Within DFT (r2SCAN), AuMn3N in Pm-3m, No. 221 is found to have an energy above the convex hull of 0.0 meV per atom, a cohesive energy (E_coh) of 4.08 eV/atom, an electronic density of states at the Fermi level N(E_F) of 0.27 per eV per atom, a γ_bare of 3.15 mJ/(mol K²), a density of 9.63 g/cm³ and a formation energy per atom including spin-orbit coupling of -0.518 eV/atom. Na8BaSr3 in P3m1 was studied in DFT (r2SCAN), where its energy above the convex hull equals 1 meV per atom, its cohesive energy (E_coh) equals 1.34 eV/atom, its electronic density of states at the Fermi level N(E_F) equals 0.72 per eV per atom, its γ_bare equals 20.4 mJ/(mol K²) and its density equals 1.82 g/cm³. Within DFT (LDA), CsCl-type CsI in Pm-3m, No. 221 (external pressure of 1 GPa) is found to have a mean linear thermal expansivity at 300 K of 28.81 ×10⁻⁶ K⁻¹, a Grüneisen constant γ at 300 K of 1.888, a C_p(300 K) of 51.92 J/(mol K) and an absolute entropy at 298.15 K of 112.42 J/(mol K). In experiments on CsI (CsCl type, Pm-3m) at ambient pressure, the heat capacity is 52.8 J/(mol K). In experiments on CsI (Pm-3m) at ambient pressure, the linear thermal expansion coefficient is 50 10⁻⁶/K (298 to 323 K), the Grüneisen parameter is 2 (expansion) and the standard entropy is 123.1 J/(mol K) (298.15 K, evaluated compilation). Ca7Au3 in Pbca was studied in DFT (r2SCAN), where its energy above the convex hull equals 0.0 meV per atom, its cohesive energy (E_coh) equals 3.08 eV/atom, its electronic density of states at the Fermi level N(E_F) equals 0.64 per eV per atom, its γ_bare equals 15.0 mJ/(mol K²), its density equals 4.63 g/cm³ and its formation energy per atom including spin-orbit coupling equals -0.604 eV/atom. Cu2Ag2TeO6 in C2/m, No. 12 was studied in DFT (r2SCAN), where its vibrational entropy S_vib at T = 50 K equals 37 J/(mol K), its vibrational entropy S_vib at T = 100 K equals 92 J/(mol K), its vibrational entropy S_vib at T = 200 K equals 189 J/(mol K), its vibrational entropy S_vib at T = 298 K equals 268 J/(mol K), its vibrational entropy S_vib at T = 600 K equals 437 J/(mol K) and its vibrational entropy S_vib at T = 1000 K equals 571 J/(mol K). Within PBEsol+DMFT, CoNi4 in R-3m is found to have a γ of 79.30 mJ/(mol K²). Within DFT (r2SCAN), Co3Si in Pm-3m, No. 221 is found to have an energy above the convex hull of 115 meV per atom, a cohesive energy (E_coh) of 4.84 eV/atom, an electronic density of states at the Fermi level N(E_F) of 0.75 per eV per atom, a γ_bare of 7.12 mJ/(mol K²) and a density of 7.83 g/cm³. Within PBEsol+DMFT, MnB in Cmcm (+3% biaxial strain in the (001) plane, other dimensions held) is found to have a γ of 25.08 mJ/(mol K²). Experiment gives unstrained MnB (Pnma) a Sommerfeld coefficient of 5.48 mJ/(mol K²). Mg3IrPd2 in Cmmm was studied in DFT (r2SCAN), where its energy above the convex hull equals 2 meV per atom, its cohesive energy (E_coh) equals 4.03 eV/atom, its electronic density of states at the Fermi level N(E_F) equals 0.23 per eV per atom, its γ_bare equals 3.24 mJ/(mol K²), its density equals 8.66 g/cm³ and its formation energy per atom including spin-orbit coupling equals -0.604 eV/atom. Within PBEsol+DMFT, B20 MnSi is found to have a γ of 10.742 mJ/(mol K²). In the lab, MnSi (P213) shows a Sommerfeld coefficient of 36 mJ/(mol K²) (from C/T extrapolated to 0 K). ThCr2Si2-type Ru2BaAs2 was studied in DFT-PBEsol, where its minimum optical phonon frequency ω_min at the Γ point (imaginary modes negative) equals 80.80 cm-1, its mean linear thermal expansivity at 300 K equals 10.06 ×10⁻⁶ K⁻¹, its Grüneisen constant γ at 300 K equals 1.277, its C_p(300 K) equals 119.45 J/(mol K) and its absolute entropy at 298.15 K equals 174.95 J/(mol K). When it is measured, the heat capacity is 120 J/(mol K) (polycrystal, 295 K, PPMS calorimetry). K2Mn3S4 in P2/c was studied in DFT (r2SCAN), where its vibrational entropy S_vib at T = 50 K equals 36.9 J/(mol K), its vibrational entropy S_vib at T = 100 K equals 107.1 J/(mol K), its vibrational entropy S_vib at T = 200 K equals 222.3 J/(mol K), its vibrational entropy S_vib at T = 298 K equals 302.4 J/(mol K), its vibrational entropy S_vib at T = 600 K equals 452.7 J/(mol K) and its vibrational entropy S_vib at T = 1000 K equals 566.1 J/(mol K).